DFT results

compound; space group; system; measured; functional; remark; result
Ba4Zr3O10; I4/mmm, no. 139; CB electrons; -; HSE06+SOC; -; "Seebeck coefficient α for a doping density of 1e+18/cm³ at 900 K -610 μV K⁻¹; Seebeck coefficient α for a doping density of 1e+19/cm³ at 900 K -413 μV K⁻¹; Seebeck coefficient α for a doping density of 1e+20/cm³ at 900 K -223 μV K⁻¹; Seebeck coefficient α for a doping density of 1e+21/cm³ at 900 K -106 μV K⁻¹"
anatase titanium(IV) oxide; I41/amd, no. 141; substitutional N on the O site; -; HSE06; further charges may be stable; "(1-/2+) level relative to the valence band maximum 2.03 eV; (1-/2+) level's depth below the conduction band minimum 1.64 eV"
Lu3Y2GaN6; P-6m2; -; -; GAM; -; hole effective mass m_h* harmonically averaged over directions 0.318 mₑ
Sc5Pb3; P63/mcm, no. 193; -; volume 23.90 Å³/atom (diffraction); r2SCAN; -; volume 24.3 Å³ per atom
Ti2ZnGa5; Cmmm; -; -; PET-MAD-S 1.6 (machine-learned potential); -; lowest ω_opt(Γ) (< 0 if imaginary) 53.56 cm-1
ScHgGaAl; Pmmm; -; -; SevenNet-l3i5 (machine-learned potential); -; formation enthalpy -0.43 eV atom⁻¹
Ag2BeGeSe4; I-4, no. 82; substitutional Sb on the Ge site, growth conditions giving the lowest defect formation energy; -; r2SCAN with HSE06 band edges; -; "formation energy in the +1 charge state with the Fermi level at the valence band maximum 0.07 eV; formation energy in the 0 charge state with the Fermi level at the valence band maximum 1.00 eV; formation energy in the -1 charge state with the Fermi level at the valence band maximum 2.26 eV"
Si–O glass (33.3 at.% Si and 66.7 at.% O); -; substitutional Bi on the Si site; -; HSE06; "this method missed its lab check; a learned potential made the glass; HSE06 spreads holes too much in silica"; "standard deviation of the site distribution of vertical levels for the +1 to 0 transition, referenced to the valence band top 1.62 eV; standard deviation of the site distribution of vertical levels for the 0 to +1 transition, referenced to the valence band top 0.19 eV; standard deviation of the site distribution of vertical levels for the 0 to -1 transition, referenced to the valence band top 0.45 eV; standard deviation of the site distribution of vertical levels for the -1 to 0 transition, referenced to the valence band top 0.17 eV; standard deviation of the site distribution of vertical levels for the -2 to -1 transition, referenced to the valence band top 0.62 eV"
Sr2AgAl4Si3; P-4m2, no. 115; -; -; r2SCAN; -; "shortest Al–Si distance 2.56 Å; shortest Ag–Al distance 2.60 Å; shortest Sr–Ag distance 3.38 Å"
YAgSe2; P-421m, no. 113; -; -; r2SCAN+D3(BJ)-ATM; -; volume 24.2 Å³ per atom
hexagonal MoP(0001) deposited on monoclinic Y2MoO6(110); -; -; -; r2SCAN+rVV10 with HSE06 band edges; this method failed a lab check: a barrier's change between two metals on one substrate; "n-type barrier height 0.49 eV; p-type barrier height 2.84 eV"
Ti2VC2; C2/m, no. 12; -; -; r2SCAN; -; product of resistivity and electron mean free path along the least favourable axis 33.3 ×10⁻¹⁶ Ω m²